DFT results

[r2SCAN] IrLiNaF6 [P-31c]: hole effective mass in the ab plane = 23 m_0
[PET-OMAD-S (machine-learned potential)] InY2RbS4 [P-6m2] (remark: without LO-TO splitting): highest phonon wavenumber at q = 0 (without LO–TO splitting) = 310 1/cm
[HSE06] MgCdZn2 [I4/mmm], on the lattice of MgAuZn2: lowest ω_opt(Γ) (< 0 if imaginary) = 130.5 1/cm
[r²SCAN+rVV10] Li3VO4 [I-42m], (110) surface: surface formation energy = 0.99 J m⁻²
[MS-B86bl] CdSb2 [I4122]: cell volume per atom = 31.7 Å³/atom
[r2SCAN] In3Au5Rb2 [Ibam]: net spin moment = 0.00 μB per atom
[r²SCAN+rVV10 with HSE06 band edges] In2Mg2Se5 [P-3m1], point defect V_Mg: (-1/-2) defect level above the top of the valence band = 1.01 eV, (-1/-2) defect level below the bottom of the conduction band = 0.44 eV
[r2SCAN] ZnMg2Ca [P4/nmm]: density of states at the Fermi level = 0.48 per eV per atom
[r2SCAN] Sn18Pb8NaTe27 [Fm-3m]: bulk modulus B = 43 GPa
[revTPSS, Reuss's bound, as under hydrostatic pressure] BaFeSi4O10 [P4/ncc]: bulk modulus B = 78 GPa; vs expt.: bulk modulus 62 GPa (gillespite I (tetragonal), single crystal, isothermal, static compression)
[r2SCAN] Cu2Al2TeS3 [C2], at 600 K: lattice thermal conductivity = 2.6 W/(m·K), monoisotopic lattice thermal conductivity = 2.6 W/(m·K), κL at 100 nm grain size = 1.5 W/(m·K), lattice thermal diffusivity αL = 1.3 mm²/s, constant-volume heat capacity = 1.97 MJ/(m³ K), anharmonic phonon linewidth as a percentage of phonon frequency (weighted by heat capacity) = 7.3
[LDA (VWN)] face-centered cubic platinum, under biaxial strain of +0.75% in the (111) plane: density of states N(E) averaged over approximately EF ± 0.2 eV = 1.833 states/eV per atom, average vF = 4.200 10⁵ m/s, direction-averaged ωp = 8.753 eV, ħω_p,ab = 8.650 eV, intraband plasma frequency ωp (E ∥ c) = 8.956 eV, orientationally averaged ρλ figure of merit = 3.526 10⁻¹⁶ Ω m²; vs expt.: unstrained Pt (Fm-3m): plasma energy 5.15 eV (Drude fit by eye to infrared optical constants); unstrained Pt (fcc, Fm-3m): plasma energy 5.15 eV (optical)